Calculated properties

| Formula | Space group | System | Method | Remark | Atomic volume [A^3/atom] | experiment |
|---|---|---|---|---|---|---|
| AgCuF6 | R-3 | - | LDA | doubtful: it relaxed to a cell whose proportions differ from the given one's by over 8% | 11.5 | - |
| C13H10N4S5 | C2 | at 2 GPa | PET-OMat-S+D3(BJ) (machine-learned potential) | - | 10.8 | - |
| ScAlN2 | Pmmm | - | PBEsol | - | 9.8 | - |
| FrNS3 | R3m | - | PBEsol | - | 28.1 | - |
| Rh4Sn3Pb5 | P-43m | +2.4% uniaxial strain along [110] | r2SCAN+rVV10+SOC | - | 22.8 | - |
| C40 MoSi2 | - | - | HSE06 | - | 13.2 | MoSi2 (I4/mmm): volume 13.42 Å³/atom (diffraction) |
| TiNiZn2 | I4/mmm | - | r2SCAN | - | 13.4 | - |
| Ca2LaTaO6 | R-3 | - | SOGGA | - | 14.2 | - |
| CaIrSn | P4/nmm | at 4.5 GPa | r2SCAN | - | 21.9 | - |
| Zn3Te2S | P21 | - | r2SCANh | - | 25.3 | - |
| CaCu4In2Sn | R-3m | - | SOGGA | - | 18.7 | - |
| Cd3Y6Al2In | Immm | - | HSE12s | - | 25.5 | - |
| Mo2CSi | Pmm2 | - | r2SCAN | - | 12.8 | - |
| Zn2MoTc2N6 | P1 | - | r2SCAN | - | 10.3 | - |
| BaSeF | Cmce | - | r2SCAN+rVV10 | - | 25.2 | - |
| Mg3AuZn2 | Cmmm | - | r2SCAN | - | 17.4 | - |
| In4GaAlP6 | P3m1 | - | PBEsol | - | 23.6 | - |
| Heusler MnCo2Ge | - | +1.6% uniaxial strain along [111] | PBEsol | - | 11.4 | - |
| Ge4SSeTe2 | R3m | - | r2SCAN | - | 25.1 | - |
| Hf4CN | Cmmm | - | r2SCAN | - | 15.8 | - |
| LaYTe3 | Pnma | - | r2SCAN+rVV10 | - | 32.3 | - |
| Zr2PdAu3 | P4mm | - | MACE-MPA-0 (machine-learned potential) | - | 18.8 | - |
| Li3ScTi2S6 | P-1 | - | r2SCAN | - | 16.8 | - |
| EuRuB4 | Pbam | - | r2SCAN | - | 10.4 | - |